Crystal, Space group, Functional, Result, experiment
TbNi4Cd, F-43m, r2SCAN, distance to the convex hull 0.0 meV/atom; total DOS at the Fermi energy 0.49 per eV per atom; bare electronic specific heat coefficient γ 6.96 mJ/(mol K²); ρ 9.94 g/cm³; net magnetisation without the 4f contribution 0.64 μB per formula unit, -
Y4SnCSb, Cmcm, r2SCAN, distance to the convex hull 48 meV/atom; cohesive energy E_c 5.18 eV atom⁻¹; total DOS at the Fermi energy 0.58 per eV per atom; bare electronic specific heat coefficient γ 9.59 mJ/(mol K²); ρ 5.57 g/cm³; spin-orbit-corrected formation energy per atom -0.910 eV atom⁻¹, -
Mn4GaC2P, P-6m2, r2SCAN, distance to the convex hull 111 meV/atom; cohesive energy E_c 4.48 eV atom⁻¹; total DOS at the Fermi energy 0.16 per eV per atom; bare electronic specific heat coefficient γ 2.96 mJ/(mol K²); ρ 6.50 g/cm³, -
Zr2Fe3Si4, Cmce, r2SCAN, distance to the convex hull 45 meV/atom; cohesive energy E_c 5.45 eV atom⁻¹; total DOS at the Fermi energy 0.42 per eV per atom; bare electronic specific heat coefficient γ 8.82 mJ/(mol K²); ρ 6.17 g/cm³, -
ZrNi5, P6/mmm, r2SCAN, distance to the convex hull 30 meV/atom; cohesive energy E_c 5.10 eV atom⁻¹; total DOS at the Fermi energy 0.80 per eV per atom; bare electronic specific heat coefficient γ 11.28 mJ/(mol K²); ρ 8.52 g/cm³, "ZrNi5 (AuBe5 type, F-43m): Sommerfeld coefficient = 34.5 mJ/(mol K²)"
Cs3CuCd2Br9, P-3m1, r²SCAN+rVV10, distance to the convex hull 36 meV/atom; cohesive energy E_c 2.83 eV atom⁻¹; total DOS at the Fermi energy 0.14 per eV per atom; bare electronic specific heat coefficient γ 5.1 mJ/(mol K²); ρ 4.98 g/cm³, -
CaPt7Sb2P2, I4/mmm, r2SCAN, distance to the convex hull 65 meV/atom; cohesive energy E_c 5.10 eV atom⁻¹; total DOS at the Fermi energy 0.45 per eV per atom; bare electronic specific heat coefficient γ 12.7 mJ/(mol K²); ρ 12.53 g/cm³; spin-orbit-corrected formation energy per atom -0.583 eV atom⁻¹, -
Ba2GaIrO6, Fm-3m, r2SCAN, distance to the convex hull 49 meV/atom; cohesive energy E_c 5.20 eV atom⁻¹; total DOS at the Fermi energy 0.36 per eV per atom; bare electronic specific heat coefficient γ 8.4 mJ/(mol K²); ρ 8.23 g/cm³; spin-orbit-corrected formation energy per atom -2.110 eV atom⁻¹, -
La8RhIrPt2, P2/m, r2SCAN, distance to the convex hull 52 meV/atom; cohesive energy E_c 5.35 eV atom⁻¹; total DOS at the Fermi energy 0.76 per eV per atom; bare electronic specific heat coefficient γ 21.5 mJ/(mol K²); ρ 7.49 g/cm³; spin-orbit-corrected formation energy per atom -0.716 eV atom⁻¹, -
Pd5Cu6Zn, Immm, r2SCAN, distance to the convex hull 52 meV/atom; cohesive energy E_c 3.95 eV atom⁻¹; total DOS at the Fermi energy 0.31 per eV per atom; bare electronic specific heat coefficient γ 8.6 mJ/(mol K²); ρ 10.32 g/cm³, -
Y5Mg4Pd, P4/mmm, r2SCAN, distance to the convex hull 23 meV/atom; cohesive energy E_c 3.41 eV atom⁻¹; total DOS at the Fermi energy 0.74 per eV per atom; bare electronic specific heat coefficient γ 17.5 mJ/(mol K²); ρ 4.10 g/cm³, -
Y3Co4Ge4, I-43m, r2SCAN, distance to the convex hull 52 meV/atom; cohesive energy E_c 4.81 eV atom⁻¹; total DOS at the Fermi energy 0.38 per eV per atom; bare electronic specific heat coefficient γ 9.8 mJ/(mol K²); ρ 6.96 g/cm³, -
ScAu2Si, Cmcm, r2SCAN, distance to the convex hull 56 meV/atom; cohesive energy E_c 4.48 eV atom⁻¹; total DOS at the Fermi energy 0.35 per eV per atom; bare electronic specific heat coefficient γ 3.32 mJ/(mol K²); ρ 11.07 g/cm³; spin-orbit-corrected formation energy per atom -0.629 eV atom⁻¹, -
BiTaTe2, P1, r²SCAN+rVV10, distance to the convex hull 76 meV/atom; cohesive energy E_c 4.22 eV atom⁻¹; total DOS at the Fermi energy 0.28 per eV per atom; bare electronic specific heat coefficient γ 2.64 mJ/(mol K²); ρ 9.26 g/cm³; spin-orbit-corrected formation energy per atom -0.249 eV atom⁻¹, -
Hf2ZrIrN, Cmcm, r2SCAN, distance to the convex hull 8 meV/atom; cohesive energy E_c 7.36 eV atom⁻¹; total DOS at the Fermi energy 0.42 per eV per atom; bare electronic specific heat coefficient γ 5.00 mJ/(mol K²); ρ 13.16 g/cm³; spin-orbit-corrected formation energy per atom -1.304 eV atom⁻¹, -
LaNi6As4, P-6m2, r2SCAN, distance to the convex hull 115 meV/atom; cohesive energy E_c 4.40 eV atom⁻¹; total DOS at the Fermi energy 0.46 per eV per atom; bare electronic specific heat coefficient γ 12.0 mJ/(mol K²); ρ 8.42 g/cm³, -
ordered In0.5Al0.5, P2_1/m, r2SCAN, distance to the convex hull 114 meV/atom; cohesive energy E_c 2.88 eV atom⁻¹; total DOS at the Fermi energy 0.40 per eV per atom; bare electronic specific heat coefficient γ 0.94 mJ/(mol K²); ρ 5.55 g/cm³, -
InCrSeF2, P4/mmm, r2SCAN, distance to the convex hull 157 meV/atom; cohesive energy E_c 3.81 eV atom⁻¹; total DOS at the Fermi energy 0.29 per eV per atom; bare electronic specific heat coefficient γ 3.45 mJ/(mol K²); ρ 5.32 g/cm³, -
HfCuGe2, P4/nmm, r2SCAN, distance to the convex hull 0.0 meV/atom; cohesive energy E_c 4.92 eV atom⁻¹; total DOS at the Fermi energy 0.36 per eV per atom; bare electronic specific heat coefficient γ 3.40 mJ/(mol K²); ρ 9.97 g/cm³; spin-orbit-corrected formation energy per atom -0.413 eV atom⁻¹, -
MnPd5Sn, P4/mmm, r2SCAN, distance to the convex hull 78 meV/atom; cohesive energy E_c 4.26 eV atom⁻¹; total DOS at the Fermi energy 0.41 per eV per atom; bare electronic specific heat coefficient γ 6.79 mJ/(mol K²); ρ 10.06 g/cm³; spin-orbit-corrected formation energy per atom -0.398 eV atom⁻¹, -
Pd13In5, C2/m, r2SCAN, distance to the convex hull 19 meV/atom; cohesive energy E_c 4.13 eV atom⁻¹; total DOS at the Fermi energy 0.26 per eV per atom; bare electronic specific heat coefficient γ 10.8 mJ/(mol K²); ρ 11.15 g/cm³, -
IrGa3, Cmcm, r2SCAN, distance to the convex hull 21 meV/atom; cohesive energy E_c 4.30 eV atom⁻¹; total DOS at the Fermi energy 0.30 per eV per atom; bare electronic specific heat coefficient γ 2.88 mJ/(mol K²); ρ 10.37 g/cm³; spin-orbit-corrected formation energy per atom -0.375 eV atom⁻¹, "IrGa3 (P42/mnm): formation enthalpy = -165 kJ/mol (298 K, direct synthesis calorimetry)"
Li2Ag2Cl5, Ima2, r2SCAN, distance to the convex hull 68 meV/atom; cohesive energy E_c 2.90 eV atom⁻¹; total DOS at the Fermi energy 0.49 per eV per atom; bare electronic specific heat coefficient γ 10.35 mJ/(mol K²); ρ 3.21 g/cm³, -
BaPtZnGe2, I-4m2, r2SCAN, distance to the convex hull 81 meV/atom; cohesive energy E_c 3.98 eV atom⁻¹; total DOS at the Fermi energy 0.38 per eV per atom; bare electronic specific heat coefficient γ 4.50 mJ/(mol K²); ρ 8.38 g/cm³; spin-orbit-corrected formation energy per atom -0.582 eV atom⁻¹, -